r²SCAN gives Y₂BiO₂ (space group I4/mmm) a CIELAB lightness L* of 69, a CIELAB a* of 28, a color parameter b* of 38 and a CIELAB chroma C* of 47. r²SCAN predicts that Sc₆MoO₁₂ (space group R3̄) has an average volume per atom of 11.3 Å³ per atom. r²SCAN gives the (011) surface of BaBi2O6 (space group Fddd) (ending in O over O and Bi) a surface formation energy of 0.65 J m-2. r²SCAN gives Mg₂SeS (space group P4̄m2) a theoretical smallest direct gap of 3.47 eV. HSE gives Nd₇O₅(SeO₃)₄Cl₃ (space group P1̄) (remark: 4f levels left out) a theoretical smallest direct gap of 5.41 eV. PBEsol+DMFT gives CoIn2Cu (space group P4/mmm) (remark: not the ground state) a theoretical band gap of 0.00 eV. r²SCAN predicts that K₄H₃F (space group Pm3̄m) has an electron effective mass of 0.54 mₑ. r²SCAN predicts that CaAgAs (space group Pnma) has a band-gap shift per unit pressure of 39.3 meV/GPa, a theoretical change in band gap per unit volumetric strain of -2.58 eV, a theoretical dE_g^dir/d ln V of -2.58 eV and a B of 65.7 GPa. r²SCAN gives Sr₅NbN₅ (space group Pbcm) a phonon cutoff frequency of 775 1/cm, a maximum longitudinal phonon frequency at the Gamma point of 775 1/cm, an average phonon frequency of 263 1/cm, a ΘD from the first moment of the phonon DOS of 505 K, a largest gap in the phonon spectrum of 111 1/cm and a zero-point energy of 48.9 meV atom⁻¹. HSE gives TlLa₂SbO₇ (space group Imma) a theoretical band gap of 2.78 eV. r²SCAN gives Ti6CuTe2 (space group P-62m) (on the lattice of Zr6CuTe2) a density of states within about 0.2 eV of the Fermi energy of 0.848 states/eV per atom. r²SCAN+rVV10 gives HgIn₂Te₂Se₂ (space group P1) a minimum indium–selenium bond distance d_min of 2.60 Å, a minimum mercury–selenium bond distance d_min of 2.69 Å and a minimum indium–tellurium bond distance d_min of 2.79 Å. r²SCAN gives RbMnRuAs₂ (space group I4̄m2) a free-carrier plasma energy without interband screening of 2.97 eV, a minimum principal-axis bare plasma energy ħω_p,min of 1.35 eV, a lowest plasmon frequency of 10.93 eV, a solar-weighted absorptance of an optically thick sample of 62 %, a luminous transmittance of a 10 nm thick film of 48 % and a width of the hyperbolic region of 0.07 eV. HSE predicts that Zr_Al in amorphous Al₅₀N₅₀ (site-to-site average) (remark: this method failed its lab check in oxides; a learned potential made the glass; only 3 of 6 sites gave a value) has a U_eff (q = 0) of -0.02 eV. r²SCAN+rVV10 with HSE06 band edges predicts that MgSe₂(100) grown on PbTe(100) has a valence band lineup (MgSe₂ measured from PbTe) of -0.873 eV and a conduction band lineup (MgSe₂ measured from PbTe) of 1.41 eV. Boltzmann equation in r²SCAN+U+rVV10 gives MoI3 (space group P63/mcm) (remark: without scattering by spins) a lattice thermal conductivity along the least conductive direction at 300 K (BTE, r2SCAN+U) of 0.48 W m⁻¹ K⁻¹, a lattice thermal conductivity anisotropy κ_max/κ_min at 300 K (r2SCAN+U, BTE) of 12.43 and an average lattice thermal conductivity at 300 K (dispersion-corrected r2SCAN+U) of 2.33 W m⁻¹ K⁻¹. r²SCAN + SOC gives K4V2O3(SO4)4 (space group P-1) a r²SCAN energy gap with spin-orbit interaction of 2.18 eV. GGA-PBEsol gives the (112̄0) face of SrRuAlO₆ (space group P312) (5.0 Å thick) a surface formation energy of 0.63 J m-2. r²SCAN gives GdZn₂ (space group Imma) a modulus of the zinc nuclear quadrupole coupling e²Qq/h of 14.2 MHz and a highest pure quadrupole resonance frequency of zinc of 4.24 MHz. r²SCAN predicts that Fe₅Ir (space group Cmmm) has an absorption cross section per unit volume of a small sphere in water from 400 to 700 nm of 14 μm²/μm³ and an absorption cross section per unit volume of a small sphere in water from 700 to 1350 nm of 4.8 μm²/μm³. r²SCAN gives La5C2Cl9 (space group P-1) a Pugh's ratio B/G of 2.13, a P-wave velocity VP of 3.78 km s⁻¹, a transverse acoustic velocity of 2.03 km s⁻¹, a vm of 2.27 km s⁻¹, a Debye characteristic temperature of 231 K and a theoretical minimum κL of 0.51 W m⁻¹ K⁻¹. PET-OMAD-S (machine-learned potential) predicts that Cs₂TlCl₃ (space group Immm) has a bulk modulus B0 of 17 GPa. MACE-MPA-0 (machine-learned potential) predicts that ThSi2-type BaGe₂ (space group I4₁/amd) has an elastic modulus C44 of 15.73 GPa, a polycrystalline Poisson's ratio ν (Hill average) of 0.331, a longitudinal sound speed in the polycrystalline material of 3.612 km s⁻¹, a polycrystalline shear wave velocity of 1.816 km s⁻¹ and a Debye temperature (elastic) of 197.6 K. WC gives Cd₃Sn₂Se₂Te₃ (space group C2/m) ((001) plane strained biaxially by -0.75%) a theoretical band gap of 0.00 eV. r²SCAN gives Lu₄N₂S₃ (space group C2/m) a valence-band separation Ev1 − Ev2 of 0.59 eV. Measurements on Ga2Te5 (I4/m) find a smallest direct gap of 1.36 eV (film, optical absorption corrected for scattering). HSE predicts that Ga₂Te₅ (space group I4/m) has a theoretical lowest direct band-gap energy E_dir of 1.697 eV. r²SCAN predicts that ZrAs₂O₅ (space group C2/c) has an average volume per atom of 14.6 Å³ per atom. r²SCAN+rVV10 gives Sn(101) deposited on PtGe₂(110) an ideal work of separation (W_sep) of 1.23 J m-2, a closest atomic contact across the interface of 2.71 Å and a contact potential difference of 0.0681 eV. r²SCAN+D4 gives CBrN (space group Imm2) a directional harmonic mean hole mass ⟨1/mh*⟩⁻¹ of 1.512 mₑ. HSE gives K₃PS₄ (space group Pnma) a high-frequency dielectric constant of 3.37, a refractive index of 1.84, a birefringence magnitude of 0.021, a normal-incidence reflectance below the band gap of 0.087 and an electronic polarizability of 22.2 Å³ per formula unit. HSE gives TiAuAl (space group F4̄3m) (at the lattice parameters of HfAuAl) a theoretical band gap of 0.97 eV. r²SCAN gives Hf₄GaC₂Se (space group P6̄m2) a theoretical band gap in the presence of spin-orbit coupling of 0.00 eV.